Computed values

lithium peroxide (P4_2/mnm) (-1% biaxial strain in the (001) plane) was studied in HSE06, where its computed band gap equals 5.5 eV. Experiment gives unstrained LiO (P63/mmc) an optical gap of 3.0 eV (powder, 295 K, UV/Vis diffuse reflectance).